Computed values

Formula  Space group  Case  Functional  Result  experiment
Sr3CeFe2O9  P-3m1  -  r²SCAN+U  ΔE_hull 83 meV per atom; density of states at the Fermi level 0.07 per eV per atom; bare electronic specific heat coefficient γ 2.4 mJ/(mol K²); volumetric mass density 5.56 g/cm³  -
CaAu4Bi  F-43m  -  r²SCAN  ΔE_hull 8 meV per atom; cohesion energy 3.44 eV atom⁻¹; density of states at the Fermi level 0.37 per eV per atom; bare electronic specific heat coefficient γ 5.28 mJ/(mol K²); volumetric mass density 13.49 g/cm³; ΔH_f (incl. SOC) -0.423 eV atom⁻¹  -
A15 V3Ga  Pm-3n  -  PBEsol+DMFT  Sommerfeld coefficient γ 30.640 mJ/(mol K²)  Sommerfeld coefficient 96.8 mJ/(mol K²)
As2Cs2Rb2Zn  R-3m, rhombohedral  -  r²SCAN+rVV10  heat capacity at 50 K and constant volume 117.6 J/(mol K); heat capacity at 100 K and constant volume 151.2 J/(mol K); heat capacity at 200 K and constant volume 166.6 J/(mol K); heat capacity at 298 K and constant volume 170.8 J/(mol K); heat capacity at 600 K and constant volume 173.6 J/(mol K); heat capacity at 1000 K and constant volume 174.3 J/(mol K)  -
LaN3W  P4mm, tetragonal  -  r²SCAN  ΔE_hull 18 meV per atom; cohesion energy 6.45 eV atom⁻¹; density of states at the Fermi level 0.06 per eV per atom; bare electronic specific heat coefficient γ 0.70 mJ/(mol K²); volumetric mass density 9.01 g/cm³; ΔH_f (incl. SOC) -1.191 eV atom⁻¹  -
CSc  Pnma, orthorhombic  -  r²SCAN with the coupling to phonons  Sommerfeld constant γ from r2SCAN 1.75 mJ/(mol K²)  CSc (Fm-3m): Sommerfeld coefficient 6 mJ/(mol K²) (low-temperature specific heat)
GaIrO5Sr  C2/c, monoclinic  -  r²SCAN  heat capacity at 50 K and constant volume 25.6 J/(mol K); heat capacity at 100 K and constant volume 65.6 J/(mol K); heat capacity at 200 K and constant volume 121.6 J/(mol K); heat capacity at 298 K and constant volume 152.0 J/(mol K); heat capacity at 600 K and constant volume 184.8 J/(mol K); heat capacity at 1000 K and constant volume 193.6 J/(mol K)  -
C3H3N3O2  P2_1/c, monoclinic  -  r²SCAN+rVV10  vib. entropy (50 K) 15 J/(mol K); vib. entropy (100 K) 44 J/(mol K); vib. entropy (200 K) 90 J/(mol K); vib. entropy (298 K) 128 J/(mol K); vib. entropy (600 K) 228 J/(mol K); vib. entropy (1000 K) 331 J/(mol K)  -
FeLa3O6  Cmc2_1, orthorhombic  -  a learned potential, quasi-harmonic to first order, at constant pressure, without any electrons' part, on a structure that the potential relaxed and DFT didn't  constant-pressure heat capacity at 300 K from a machine-learning potential 209 J/(mol K)  -
ZrBi2  C2/m  -  r²SCAN+rVV10  ΔE_hull 35 meV per atom; cohesion energy 4.04 eV atom⁻¹; density of states at the Fermi level 0.30 per eV per atom; bare electronic specific heat coefficient γ 2.16 mJ/(mol K²); volumetric mass density 10.32 g/cm³; ΔH_f (incl. SOC) -0.325 eV atom⁻¹  -
CMn3Zn  Pm-3m, cubic  -  r²SCAN  ΔE_hull 0.0 meV per atom; cohesion energy 3.87 eV atom⁻¹; density of states at the Fermi level 0.38 per eV per atom; bare electronic specific heat coefficient γ 4.45 mJ/(mol K²); volumetric mass density 6.43 g/cm³  -
HfRu2Sb  P4/mmm, tetragonal  -  r²SCAN  ΔE_hull 105 meV per atom; cohesion energy 5.86 eV atom⁻¹; density of states at the Fermi level 0.36 per eV per atom; bare electronic specific heat coefficient γ 3.36 mJ/(mol K²); volumetric mass density 12.55 g/cm³; ΔH_f (incl. SOC) -0.481 eV atom⁻¹  -
AgCoY2  P4/mmm, tetragonal  (110) slab, 9.5 Å thick layer  PBEsol+DMFT  Sommerfeld coefficient γ 8.564 mJ/(mol K²)  -
AgBr6Cu  P312, trigonal  -  PBEsol+DMFT  Sommerfeld coefficient γ 11.912 mJ/(mol K²)  -
Au4Ca3Ga2In2  P-3m1, trigonal  -  r²SCAN  ΔE_hull 35 meV per atom; cohesion energy 3.43 eV atom⁻¹; density of states at the Fermi level 0.46 per eV per atom; bare electronic specific heat coefficient γ 12.0 mJ/(mol K²); volumetric mass density 8.46 g/cm³; ΔH_f (incl. SOC) -0.677 eV atom⁻¹  -
A15 Nb3Sn  Pm-3n, cubic  -  r²SCAN, harmonic  first phonon band gap edge ratio from r2SCAN (upper/lower, 1 when there is no gap) 1; zero-point energy (ZPE) calculated with r2SCAN 26.4 meV per atom; r²SCAN-calculated S_vib at 298 K 146.4 J/(mol K)  -
Fe2Ni6Rh  C2/m  -  r²SCAN  ΔE_hull 38 meV per atom; cohesion energy 4.83 eV atom⁻¹; density of states at the Fermi level 0.70 per eV per atom; bare electronic specific heat coefficient γ 14.85 mJ/(mol K²); volumetric mass density 9.28 g/cm³  -
In4Ni2Y5  Pbam, orthorhombic  -  r²SCAN  ΔE_hull 3 meV per atom; cohesion energy 4.20 eV atom⁻¹; density of states at the Fermi level 0.61 per eV per atom; bare electronic specific heat coefficient γ 15.7 mJ/(mol K²); volumetric mass density 6.60 g/cm³  -
CuGaO2  Pna2_1, orthorhombic  -  a learned potential, harmonic, at constant volume, without any electrons' part, on a structure that the potential relaxed and DFT didn't  MLIP harmonic C_V(298 K) 78.4 J/(mol K)  -
Ba3Ag4Al7  C2/m  -  r²SCAN  ΔE_hull 96 meV per atom; cohesion energy 3.26 eV atom⁻¹; density of states at the Fermi level 0.39 per eV per atom; bare electronic specific heat coefficient γ 12.7 mJ/(mol K²); volumetric mass density 4.96 g/cm³  -
AsB2La3Rh9  P-3m1, trigonal  -  r²SCAN  ΔE_hull 43 meV per atom; cohesion energy 5.78 eV atom⁻¹; density of states at the Fermi level 0.40 per eV per atom; bare electronic specific heat coefficient γ 14.1 mJ/(mol K²); volumetric mass density 9.57 g/cm³  -
Ga3S6Sc  P31m, trigonal  -  r²SCAN+rVV10, quasi-harmonic to first order, at constant pressure, with the electrons' part, if any  r2SCAN isobaric heat capacity at 300 K 223 J/(mol K)  -
CuF6GaNi  P-31c, trigonal  -  r²SCAN+U  heat capacity at 50 K and constant volume 40.5 J/(mol K); heat capacity at 100 K and constant volume 93.6 J/(mol K); heat capacity at 200 K and constant volume 162.0 J/(mol K); heat capacity at 298 K and constant volume 190.8 J/(mol K); heat capacity at 600 K and constant volume 215.1 J/(mol K); heat capacity at 1000 K and constant volume 221.4 J/(mol K)  -
Na2Mg(SeO4)2·2H2O  P-1, triclinic  -  r²SCAN  heat capacity at 50 K and constant volume 57 J/(mol K); heat capacity at 100 K and constant volume 141 J/(mol K); heat capacity at 200 K and constant volume 243 J/(mol K); heat capacity at 298 K and constant volume 304 J/(mol K); heat capacity at 600 K and constant volume 388 J/(mol K); heat capacity at 1000 K and constant volume 424 J/(mol K)  -
S3Se2SnY6  C2/m, monoclinic  -  r²SCAN  ΔE_hull 38 meV per atom; cohesion energy 5.43 eV atom⁻¹; density of states at the Fermi level 0.31 per eV per atom; bare electronic specific heat coefficient γ 8.8 mJ/(mol K²); volumetric mass density 5.32 g/cm³; ΔH_f (incl. SOC) -1.942 eV atom⁻¹  -
Ag2MnTe6V2  C2/m, monoclinic  -  r²SCAN+rVV10  ΔE_hull 104 meV per atom; cohesion energy 3.47 eV atom⁻¹; density of states at the Fermi level 0.33 per eV per atom; bare electronic specific heat coefficient γ 8.6 mJ/(mol K²); volumetric mass density 6.73 g/cm³; ΔH_f (incl. SOC) -0.316 eV atom⁻¹  -
AlBGaN3  P1, triclinic  -  PET-MAD, harmonic, on a structure that the potential relaxed and DFT didn't  first phononic band gap edge ratio from a machine-learned interatomic potential (upper/lower, 1 when there is no gap) 1.02; E_ZP (ML potential) 109.7 meV per atom; MLIP vibrational entropy S_vib at 298 K 65.4 J/(mol K)  -
CaWO4  I41/a  -  r²SCAN  heat capacity at 50 K and constant volume 21.0 J/(mol K); heat capacity at 100 K and constant volume 52.8 J/(mol K); heat capacity at 200 K and constant volume 91.8 J/(mol K); heat capacity at 298 K and constant volume 112.2 J/(mol K); heat capacity at 600 K and constant volume 136.2 J/(mol K); heat capacity at 1000 K and constant volume 144.6 J/(mol K)  heat capacity 114.1 J/(mol K) (single crystal, 298.15 K, adiabatic calorimetry)
InKO6Te2  Pnma, orthorhombic  -  r²SCAN  vib. entropy (50 K) 28 J/(mol K); vib. entropy (100 K) 85 J/(mol K); vib. entropy (200 K) 182 J/(mol K); vib. entropy (298 K) 256 J/(mol K); vib. entropy (600 K) 409 J/(mol K); vib. entropy (1000 K) 531 J/(mol K)  -
CoV  Pm-3m, cubic  +1% axial strain along [110] at fixed cross-section  PBEsol+DMFT  Sommerfeld coefficient γ 26.02 mJ/(mol K²)  -
Ba2La3Ti2Nb2O15  P-3c1  -  r²SCAN+U  ΔE_hull 10 meV per atom; density of states at the Fermi level 0.04 per eV per atom; bare electronic specific heat coefficient γ 2.4 mJ/(mol K²); volumetric mass density 6.24 g/cm³  -
ordered SnSe0.5S0.5  R3m, rhombohedral  -  r²SCAN+rVV10  ΔE_hull 107 meV per atom; cohesion energy 3.57 eV atom⁻¹; density of states at the Fermi level 0.03 per eV per atom; bare electronic specific heat coefficient γ 0.16 mJ/(mol K²); volumetric mass density 5.19 g/cm³; ΔH_f (incl. SOC) -0.384 eV atom⁻¹  -